Compound	Symmetry	Case	measured	Functional	Remark	Maximum zone-center phonon frequency (no LO-TO splitting) [cm-1]
rock-salt SrTe	Fm-3m	-	-	GGA-PBEsol	without LO-TO splitting	120
In2AlP2Sb	P3m1	-	-	GGA-PBEsol	without LO-TO splitting	407
RaSrHf<sub>2</sub>O<sub>6</sub>	Cmcm	-	-	r²SCAN	without LO-TO splitting	814
LiAlGe	I4<sub>1</sub>md	-	-	GGA-PBEsol	without LO-TO splitting	385
WMoBSi	P3m1	-	-	r²SCAN	without LO-TO splitting	673
TaBe<sub>2</sub>	Fd-3m	-	-	GGA-PBEsol	without LO-TO splitting	648
zinc-blende ZnSe	F-43m	+2% axial strain in the [001] direction	unstrained ZnSe (zincblende, F-43m): highest zone-centre phonon = 207 cm⁻¹ (Raman scattering)	GGA-PBEsol	without LO-TO splitting	209
CsLaZnTe<sub>3</sub>	Cmcm	-	-	r2SCAN+rVV10	without LO-TO splitting	185
vacancy-ordered double perovskite Cs<sub>2</sub>TiCl<sub>6</sub>	-	-	-	GGA-PBEsol	without LO-TO splitting	326
low cristobalite (SiO<sub>2</sub>)	-	-	highest zone-centre phonon = 1196 cm⁻¹ (powder, infrared spectroscopy)	GGA-PBEsol	without LO-TO splitting	1184
Si<sub>2</sub>P<sub>2</sub>O	Cmc2<sub>1</sub>	-	-	PET-MAD-S 1.6 (machine-learned potential)	without LO-TO splitting	910
α-Ti	P63/mmc	+0.8% biaxial strain in the (0001) plane	-	MEAM (force field)	without LO-TO splitting	256
berndtite (SnS<sub>2</sub>)	P-3m1	at p = 1.5 GPa	SnS2 (P-3m1) at ambient pressure: highest zone-centre phonon = 339 cm⁻¹ (single crystal, room-temperature far-infrared reflectivity)	LDA	without LO-TO splitting	334
RuVN<sub>2</sub>	P-6m2	-	-	MACE-MPA-0 (machine-learned potential)	without LO-TO splitting	506
RbTlI<sub>3</sub>Br	I4mm	-	-	r²SCAN	without LO-TO splitting	166
LiInS<sub>2</sub>	Pna2<sub>1</sub>	-	highest zone-centre phonon = 400.4 cm⁻¹ (single crystal, polarized infrared reflectivity fit)	r²SCAN	without LO-TO splitting	379
hcp Cd	-	+1.6% axial strain in the [0001] direction	-	PET-OMat-S (machine-learned potential)	without LO-TO splitting	90
elpasolite Cs2NaYF6	Fm-3m	-	highest zone-centre phonon = 468 cm⁻¹	HSE	without LO-TO splitting	463
layered LiRhO2	R-3m	-	-	GGA-PBE	without LO-TO splitting	486
cubic InP	F-43m	-	highest zone-centre phonon = 308.2 cm⁻¹ (zincblende, 4.2 K, quoted from earlier work)	PET-OMAD-S (machine-learned potential)	without LO-TO splitting	295
cubic Na<sub>3</sub>Sb	-	-	-	PET-OMAD-S (machine-learned potential)	without LO-TO splitting	163
GaBAsSb	R3m	+1.6% biaxial strain in the (0001) plane	-	GGA-PBEsol	without LO-TO splitting	603
TlCa<sub>2</sub>SbTe<sub>4</sub>	Cmmm	-	-	LDA	without LO-TO splitting	197
KO3Br	R3m	-	-	GGA-PBEsol	without LO-TO splitting	770